When tetragonal ordered CuS0.8Te0.2 (I-4) is calculated with TPSS, the electronic DOS in a window of about ±0.2 eV centered on the Fermi energy is 0.783 states/eV per atom.
When trigonal RbAu3S2 (P-3m1) is calculated with WC, the hole effective mass (harmonic mean over directions) is 0.554 m₀.
We ran a hybrid's calculation of manganese's light (HSE06 ΔSCF on r²SCAN+U's structure, scaled to measurement) on triclinic Mg5Cd3Hf3SnO16 (P1) and found that its photon energy of Mn(II) emission is 2.43 eV.
We ran r²SCAN on orthorhombic LiAuS (Fddd) and found that its Li-site Vzz is 0.067 ×10²¹ V/m², its lithium electric field gradient (EFG) asymmetry parameter is 0.99, its Li quadrupolar coupling constant CQ (absolute value) is 0.065 MHz, its highest nuclear quadrupole resonance frequency of lithium is 0.037 MHz, its S-site Vzz is -8.91 ×10²¹ V/m² and its sulfur electric field gradient (EFG) asymmetry parameter is 0.72.